First-principles data

| compound | space group | system | method | remark | result | measured |
|---|---|---|---|---|---|---|
| BaMgLa<sub>2</sub>O<sub>5</sub> | Immm, no. 71 | neutral La vacancy defect, supercell of 45 atoms | DFT-HSE06 | - | computed widest gap near the Fermi level 2.300 eV; largest spin moment on one atom 0.586 μB | - |
| ScSb<sub>3</sub>Se<sub>4</sub>Te<sub>2</sub> | P1, no. 1 | - | HSE06+D3(BJ) | - | computed widest gap near the Fermi level 0.831 eV; computed gap between filled and empty levels 0.831 eV | - |
| rutile MgF2 | P42/mnm | Ag substituting for Mg, 1 in 8 | DFT-HSE06 | - | computed widest gap near the Fermi level 4.146 eV; computed gap between filled and empty levels 2.458 eV; net spin moment of the cell 1 μB; largest spin moment on one atom 0.688 μB | undoped MgF2 (P42/mnm): optical gap = 11.8 eV (single crystal, approximate one-photon absorption edge) |
| In<sub>7</sub>Te<sub>10</sub> | R32, no. 155 | - | DFT-HSE06 | - | computed widest gap near the Fermi level 1.720 eV; computed gap between filled and empty levels 1.720 eV | - |
| RbKNaSb | P-3m1, no. 164 | - | DFT-HSE06 | - | computed widest gap near the Fermi level 0.875 eV; computed gap between filled and empty levels 0.875 eV | - |
| PtS | P42/m | Ca substituting for Pt (site 3 of 3), 3.12% Ca | DFT-r2SCAN | - | computed widest gap near the Fermi level 0.502 eV; computed gap between filled and empty levels 0.502 eV | PtS (tetragonal, B17, P42/mmc): band gap = 0.64 eV (polycrystal, thermal gap, p-type) |
| Ag<sub>2</sub>In<sub>2</sub>Se<sub>3</sub>Te | C2, no. 5 | Ga substitutional on In, sublattice concentration 1/8 | r2SCAN+D3(BJ) | - | computed widest gap near the Fermi level 0.499 eV; computed gap between filled and empty levels 0.499 eV | - |
| Cs2FeNiC6N6 | Fm-3m | - | DFT-HSE06 | - | computed widest gap near the Fermi level 5.234 eV; computed gap between filled and empty levels 5.234 eV; largest spin moment on one atom 1.728 μB | - |
| Mg<sub>2</sub>TiSiN<sub>4</sub> | Pmn2<sub>1</sub>, no. 31 | - | DFT-r2SCAN | - | computed widest gap near the Fermi level 3.105 eV; computed gap between filled and empty levels 3.105 eV | - |
| zinc-blende BeS | - | - | DFT-HSE06 | - | computed widest gap near the Fermi level 4.070 eV; computed gap between filled and empty levels 4.070 eV | band gap = 5.5 eV |
| hexagonal perovskite Ba<sub>5</sub>Ta<sub>4</sub>O<sub>15</sub> | - | - | DD-PBE0 | - | computed widest gap near the Fermi level 5.132 eV; computed gap between filled and empty levels 5.132 eV | band gap = 4.5 eV (powder, diffuse reflectance) |
| wurtz-stannite Cu<sub>2</sub>CdSiSe<sub>4</sub> | - | - | HISS | - | computed widest gap near the Fermi level 2.048 eV; computed gap between filled and empty levels 2.048 eV | - |
| Sn<sub>3</sub>Pt<sub>2</sub>S<sub>8</sub>Se<sub>2</sub> | P3m1, no. 156 | - | DFT-r2SCAN | - | computed widest gap near the Fermi level 0.637 eV; computed gap between filled and empty levels 0.637 eV | - |
| β-V<sub>2</sub>O<sub>5</sub> | - | Se substitutional on vanadium (4-fold site), sublattice concentration 1/8 | DD-r2SCANH | doubtful | computed widest gap near the Fermi level 1.602 eV | undoped V2O5 (Pmmn): optical gap = 2.31 eV (powder, diffuse reflectance) |
| SrCaTi2O6 | Pmc21 | Br substituting for O (site 4 of 4), 1 in 24 | DFT-HSE06 | - | computed widest gap near the Fermi level 3.631 eV; computed gap between filled and empty levels 0.000 eV | - |
| ordered Sn<sub>0.2</sub>Ge<sub>0.4</sub>Si<sub>0.4</sub> | Imm2, no. 44 | - | DFT-HSE06 | - | computed widest gap near the Fermi level 0.549 eV; computed gap between filled and empty levels 0.549 eV | - |
| Ag2CO3 | P21/m | Se substituting for C, 12.5% Se | DFT-r2SCAN | - | computed widest gap near the Fermi level 0.972 eV; computed gap between filled and empty levels 0.972 eV | undoped Ag2CO3 (monoclinic, P21/m): band gap = 2.5 eV |
| Pb3SSeTe | P2_1/m, #11 | - | DFT-HSE06 | - | computed widest gap near the Fermi level 1.302 eV; computed gap between filled and empty levels 1.302 eV | - |
| CsRbAg<sub>2</sub>HfSe<sub>4</sub> | P2, no. 3 | Bi substitutional on Hf, sublattice concentration 1/4 | DFT-HSE06 | - | computed widest gap near the Fermi level 1.719 eV; computed gap between filled and empty levels 0.780 eV; net spin moment of the cell 1 μB; largest spin moment on one atom 0.178 μB | - |
| GaAl<sub>5</sub>P<sub>3</sub>Sb<sub>3</sub> | Pmm2, no. 25 | neutral antisite Ga on the P sublattice (site 2 of 2), supercell of 24 atoms | HLE16 | doubtful: the moment doesn't fit the electron count, so bands are partly filled on this k-mesh | computed widest gap near the Fermi level 0.696 eV; computed gap between filled and empty levels 0.000 eV | - |
| ScAgCr<sub>2</sub>O<sub>8</sub> | I-4m2, no. 119 | - | M06-2X | - | computed widest gap near the Fermi level 4.711 eV; computed gap between filled and empty levels 4.711 eV | - |
| K2NiF4-type Ba<sub>2</sub>ZrO<sub>4</sub> | - | Ag substitutional on Zr, sublattice concentration 1/5 | DFT-HSE06 | - | computed widest gap near the Fermi level 2.735 eV; computed gap between filled and empty levels 1.773 eV; net spin moment of the cell 1 μB; largest spin moment on one atom 0.336 μB | - |
| Cs2PtSSe | Imm2 | Rb substituting for Cs, 25% Rb | DFT-HSE06 | - | computed widest gap near the Fermi level 2.158 eV; computed gap between filled and empty levels 2.158 eV | - |
| Al4PAs3 | Pm | neutral P vacancy, 32-atom cell | TASK | - | computed widest gap near the Fermi level 0.893 eV; computed gap between filled and empty levels 0.653 eV | - |